{"formula": "Rb₂SrNp₂O₇", "sg": "I4/mmm", "xc": "hybrid DFT (HSE06)", "computed bandgap energy [eV]": 2.40}
{"formula": "KTaO₃", "sg": "R3̄", "expt.": "KTaO3 (Pm-3m): band gap = 3.4 eV", "xc": "DFT (PBEsol)", "computed bandgap energy [eV]": 4.60}
{"formula": "TiSe₂", "sg": "Pa3̄", "expt.": "TiSe2 (P-3m1): band gap = 0.07 eV", "xc": "r2SCAN+D3(BJ)", "computed bandgap energy [eV]": 0.00}
{"formula": "AlVO₄", "sg": "C2/m", "xc": "r2SCANh", "computed bandgap energy [eV]": 3.64}
{"formula": "Sr₁₀O(PO₄)₆", "sg": "P3", "xc": "hybrid DFT (HSE06)", "computed bandgap energy [eV]": 4.26}
{"formula": "Na₃AgPu₂Se₆", "sg": "C2/m", "xc": "hybrid DFT (HSE06)", "computed bandgap energy [eV]": 0.83}
{"formula": "GaSbSiSe₂", "sg": "P6₃mc", "xc": "hybrid DFT (HSE06)", "computed bandgap energy [eV]": 1.35}
{"formula": "RuO4", "sg": "P-43n", "xc": "an optimally tuned hybrid with spin-orbit coupling", "computed bandgap energy [eV]": 4.44}
{"formula": "K₂SnSb₂Se₆", "sg": "P3̄", "xc": "DD-r2SCANH with spin-orbit coupling", "computed bandgap energy [eV]": 1.52}
{"formula": "Li4PdSbO6", "sg": "C2", "xc": "hybrid DFT (HSE06)", "computed bandgap energy [eV]": 2.06}
{"formula": "cubic antiperovskite Mg₃NSb", "case": "at a pressure of 6 GPa", "expt.": "Mg3NSb (Pm-3m): smallest direct gap = 1.3 eV (film, 295 K, optical absorption onset)", "xc": "hybrid DFT (HSE06)", "computed bandgap energy [eV]": 1.53}
{"formula": "La₃Ir₀.₂₅Nb₀.₇₅O₇", "sg": "Cmcm", "case": "random mixed crystal", "xc": "hybrid DFT (HSE06)", "computed bandgap energy [eV]": 1.83}
{"formula": "BaCdPF", "sg": "P4/nmm", "xc": "hybrid DFT (HSE06)", "computed bandgap energy [eV]": 1.86}
{"formula": "Zn3STe2", "sg": "Imm2", "case": "(010) surface, 12.4 Å film", "xc": "HISS", "computed bandgap energy [eV]": 2.67}
{"formula": "GdGa₀.₈₇₅Sc₀.₁₂₅O₃", "sg": "Pnma", "case": "random mixed crystal", "xc": "hybrid DFT (HSE06)", "computed bandgap energy [eV]": 5.86}
{"formula": "ilmenite-type ZnGeO3", "sg": "R-3", "case": "+0.75% shear strain between [0001] and [1-100]", "xc": "DFT (r2SCAN)", "computed bandgap energy [eV]": 3.11}